Q: What does DFT-r2SCAN give for Ir$_{3}$B$_{2}$ [#43]?
A: The unscreened plasma frequency is 3.95 eV, the root-mean-square Fermi velocity is 3.38 ×10⁵ m/s, the product of resistivity and mean free path is 13.0 ×10⁻¹⁶ Ω m², the minimum plasma frequency is 3.27 eV, the Drude plasma energy (maximum over directions) is 4.61 eV and the ρ$_{0λ}$ along the best axis is 11.2 ×10⁻¹⁶ Ω m².

Task: estimate the r2SCAN shifted to the HSE06 gap result for CaF2 [P42/mnm].
Answer: threshold energy for direct absorption of 1 per micrometer 9.16 eV, theoretical blueshift of the absorption onset from the bandgap 0.18 eV, threshold energy for direct absorption of 10 per micrometer 9.80 eV, α$_{direct}$ at λ = 589 nm 0.00 per μm and ideal solar cell efficiency for a 0.5 μm thick absorber with direct absorption only 0.0 %

Task: estimate the DFT-r2SCAN result for TlCuBr$_{2}$F [#123].
Answer: total DOS at the Fermi energy calculated with SOC 0.27 per eV per atom

Q: What does DFT-r2SCAN give for Ga$_{2}$AsS$_{4}$ [#126]?
A: The formation energy is -0.56 eV per atom.

Q: What does r2SCAN+rVV10 shifted to the HSE06 gap give for C$_{12}$H$_{14}$Cl$_{2}$O$_{4}$ [#15]?
A: The 589 nm refractive index for polarization 53° off the c-axis is 1.54, the refractive index at 589 nm in a direction 30° from the a axis is 1.76 and the index of refraction along b at a wavelength of 589 nm is 2.14.

Q: What does DFT-HSE06 give for the ordered InP$_{0.6}$As$_{0.4}$ (100) surface [#5] (film thickness 4.7 Å)?
A: The theoretical energy gap is 0.00 eV.
In experiments on InP0.6As0.4 (alloy, F-43m), the band gap is 0.93 eV (film, 4 K, photoluminescence).

Task: estimate the DFT-r2SCAN result for LiZn(SO$_{4}$)F [#62].
Answer: single-axis rms displacement u$_{rms}$ (Li, 0 K) 0.093 Å, single-axis rms displacement u$_{rms}$ (Zn, 0 K) 0.045 Å, single-axis rms displacement u$_{rms}$ (S, 0 K) 0.042 Å, single-axis rms displacement u$_{rms}$ (O, 0 K) 0.063 Å and single-axis rms displacement u$_{rms}$ (F, 0 K) 0.062 Å

Q: What does r2SCAN shifted to the HSE06 gap give for Rb$_{2}$SbClF$_{6}$ [#12]?
A: The threshold energy for direct absorption of 1 per micrometer is 3.95 eV, the theoretical blueshift of the absorption onset from the bandgap is 0.10 eV, the threshold energy for direct absorption of 10 per micrometer is 7.45 eV, the α$_{direct}$ at λ = 589 nm is 0.00 per μm and the ideal solar cell efficiency for a 0.5 μm thick absorber with direct absorption only is 0.1 %.

Q: What does DFT-r2SCAN give for ScNi$_{4}$P$_{2}$ [#136]?
A: The principal component of the electric field gradient at the scandium site is -1.68 ×10²¹ V/m², the EFG asymmetry parameter η at the Sc site is 0.60, the absolute value of the nuclear quadrupole coupling constant of scandium is 8.94 MHz, the Sc NQR frequency ν$_{NQR}$ (highest line) is 1.85 MHz, the principal component of the electric field gradient at the nickel site is -1.69 ×10²¹ V/m² and the EFG asymmetry parameter η at the Ni site is 0.03.

Task: estimate the DFT-r2SCAN result for MgPt5Au2 [I4/mmm] (remark: metallic, and in good metals electrons carry most of the heat).
Answer: B/G 3.69, longitudinal speed of sound 3.89 km s⁻¹, shear sound velocity 1.73 km s⁻¹, average sound velocity 1.96 km s⁻¹, Debye temperature 232 K and minimum lattice thermal conductivity 0.65 W m⁻¹ K⁻¹

Q: What does DFT-r2SCAN give for the Ta$_{2}$CN (20-21) surface [#194]?
A: The E$_{surf}$ is 2.71 J/m².

Task: estimate the DFT-r2SCAN result for the TiWN$_{2}$ (001) surface [#123] (terminated by TiN over WN and, on the other side, terminated by WN over TiN).
Answer: directionally averaged mean tensile surface stress f 8.4 N/m

Q: What does r2SCAN shifted to the HSE06 gap give for KGaW2O8 [P-3m1]?
A: The threshold energy for direct absorption of 1 per micrometer is 6.49 eV, the theoretical blueshift of the absorption onset from the bandgap is 0.19 eV, the threshold energy for direct absorption of 10 per micrometer is 6.57 eV, the α$_{direct}$ at λ = 589 nm is 0.00 per μm and the ideal solar cell efficiency for a 0.5 μm thick absorber with direct absorption only is 0.0 %.

Task: estimate the DFT-HSE06 result for Cr$_{3}$Cu$_{7}$ [#12] (remark: not the ground state; doubtful: it includes the strain energy of another functional's geometry).
Answer: formation energy 0.44 eV per atom

Q: What does r2SCAN+U give for SrMn$_{3}$(AsO$_{4}$)$_{3}$ [#74]?
A: The electron DOS mass m$_{de}$ is 1.7 m_e, the CB effective density of states at 300 K is 5.5e+19 cm⁻³, the energy difference from the first conduction band to the next with the same spin is 0.82 eV, the m$_{h}$ is 5.9 m_e, the hole DOS mass m$_{dh}$ is 9.8 m_e and the N$_{v}$ at 300 K is 7.7e+20 cm⁻³.

Task: estimate the r2SCAN+rVV10 result for C10H18N8S2 [C2/c].
Answer: principal component of the electric field gradient at the sulfur site -23.1 ×10²¹ V/m², EFG asymmetry parameter η at the S site 0.85, absolute value of the nuclear quadrupole coupling constant of sulfur 38.8 MHz and S NQR frequency ν$_{NQR}$ (highest line) 21.6 MHz

Task: estimate the DFT-HSE06 result for Ag substituting for Si in a-Hf$_{18.18}$N$_{18.18}$O$_{45.45}$Si$_{18.18}$ (remark: this method missed its lab check in oxides; a learned potential made the glass; only 2 of 6 sites gave a value).
Answer: site-to-site standard deviation of the vertical transition level (-1 → 0) relative to the valence band maximum 0.13 eV

Task: estimate the DFT-r2SCAN result for TaVP [P-62m].
Answer: unscreened plasma frequency 2.15 eV, root-mean-square Fermi velocity 2.61 ×10⁵ m/s, product of resistivity and mean free path 29.7 ×10⁻¹⁶ Ω m², minimum plasma frequency 1.98 eV, Drude plasma energy (maximum over directions) 2.44 eV and ρ$_{0λ}$ along the best axis 20.9 ×10⁻¹⁶ Ω m²

Task: estimate the DFT-HSE06 result for ruthenium-site lead in rhombohedral Ba2LaO6Ru [R-3] (1 in every 4 substituted) (remark: not the ground state).
Answer: theoretical widest band gap in the vicinity of the Fermi level 2.103 eV, theoretical E$_{gap}$ (HOMO-LUMO) 0.000 eV, net magnetic moment of the simulation cell (spin only) 8 μ_B and max. atomic spin moment m$_{s}$ 2.108 μ_B

Q: What does r2SCAN+rVV10 give for Hg2SnS2Br2 [P21/c]?
A: The mean atomic volume is 27.8 Å^3/atom.

Q: What does HSE06 + spin-orbit coupling give for holes in Ba2VO2F5 [P-1] (remark: The holes are so heavy that they may hop rather than move in bands, which the calculation assumes)?
A: The Seebeck coefficient at 600 K and a carrier concentration of 1e+18 cm⁻³ is 781 μV K⁻¹, the Seebeck coefficient at 600 K and a carrier concentration of 1e+19 cm⁻³ is 582 μV K⁻¹, the Seebeck coefficient at 600 K and a carrier concentration of 1e+20 cm⁻³ is 384 μV K⁻¹ and the Seebeck coefficient at 600 K and a carrier concentration of 1e+21 cm⁻³ is 181 μV K⁻¹.

Q: What does r2SCAN with HSE06 band edges give for ordered Sn$_{0.5}$Ge$_{0.5}$O$_{2}$ [#65]?
A: The p-type pinning energy E$_{pin}$(p) − E$_{VBM}$ is 0.93 eV and the n-type doping limit below the CBM is -1.80 eV.

Q: What does DFT-HSE06 give for Sc$_{6}$WSb$_{2}$ [#157]?
A: The theoretical E$_{gap}$ (HOMO-LUMO) is 0.000 eV.

Q: What does DFT-r2SCAN give for Ag$_{6}$PdF$_{8}$ [#162]?
A: The electron DOS mass m$_{de}$ is 0.45 m_e, the CB effective density of states at 300 K is 7.5e+18 cm⁻³, the energy difference from the first conduction band to the next with the same spin is 1.21 eV, the m$_{h}$ is 18 m_e, the hole DOS mass m$_{dh}$ is 19 m_e and the N$_{v}$ at 300 K is 2.1e+21 cm⁻³.

Task: estimate the DFT-PBEsol result for Sc$_{4}$GaC$_{2}$Sb [#187] (remark: without LO-TO splitting).
Answer: highest phonon wavenumber at q = 0 (without LO–TO splitting) 548 cm⁻¹

Task: estimate the r2SCAN+rVV10 result for MnPt(001) deposited on AlGaAs$_{2}$(001) [zincblende (100)].
Answer: minimum interfacial distance 2.64 Å

Q: What does r2SCAN+rVV10 give for C$_{16}$H$_{4}$N$_{4}$Cl$_{4}$ [#2]?
A: The B/G is 1.93, the longitudinal speed of sound is 3.67 km s⁻¹, the shear sound velocity is 2.03 km s⁻¹, the average sound velocity is 2.26 km s⁻¹, the Debye temperature is 292 K and the minimum lattice thermal conductivity is 0.81 W m⁻¹ K⁻¹.

Task: estimate the r2SCAN+rVV10 result for BaMnSe$_{3}$ [#11].
Answer: barium 5d density of states at the Fermi energy per eV per barium atom 0.058, manganese 3d density of states at the Fermi energy per eV per manganese atom 0.24 and selenium 4p density of states at the Fermi energy per eV per selenium atom 0.38

Task: estimate the r2SCAN+U result for KMn(CO$_{3}$)F [#188].
Answer: C11 79.2 GPa, C12 39.1 GPa, C13 32.3 GPa, C33 105 GPa and C44 16.4 GPa

Task: estimate the DFT-r2SCAN result for AgHfO(PO$_{4}$) [#15] (absolute temperature 300 K).
Answer: lattice thermal conductivity along the a axis 1.4 W m⁻¹ K⁻¹ and lattice thermal conductivity along the c axis 2.0 W m⁻¹ K⁻¹

Task: estimate the N12 result for Hf$_{2}$Pt$_{3}$ [#139].
Answer: theoretical energy gap 0.00 eV

Task: estimate the DFT-r2SCAN result for CuZnRhF$_{6}$ [#102].
Answer: electron effective mass in the ab plane 1.5 m_e and m$_{e}$*[001] 35 m_e